Measured properties

| compound | cell volume [Å³], lab-measured |
|---|---|
| BaSe (NaCl type, Fm-3m, Z = 4, 298 K) | 287 |
| FeBiO3 (R3c, hexagonal axes, Z = 6, powder X-ray diffraction) | 374 |
| FeBe2 (MgZn2 type (C14), P63/mmc, 12 atoms per cell) | 105 |
| CsNiF3 (2H, P63/mmc, 10 atoms per cell, X-ray diffraction) | 176 |
| C6H9PO5N2 (Cc, Z = 4, 293 K, diffraction) | 913 |
| Ca3N2 (cubic, Ia-3, 80 atoms per cell) | 1470 |
| Ti4Co2O (eta-carbide (filled Ti2Ni type), Fd-3m, Z = 16, single crystal, 160 K, single-crystal XRD) | 1430 |
| BaSn2 (EuGe2-type hexagonal (hP3), P-3m1, 3 atoms per cell, earlier experiment) | 104 |
| MgCr2S4 (Fd-3m, 56 atoms per cell, powder) | 1040 |
| BaSiF6 (R-3m, hexagonal axes, Z = 3, diffraction) | 311 |
| Ce5Sb3 (D8_8, P63/mcm, 16 atoms per cell) | 488 |
| FePO4 (Pnma, Z = 4, diffraction) | 272 |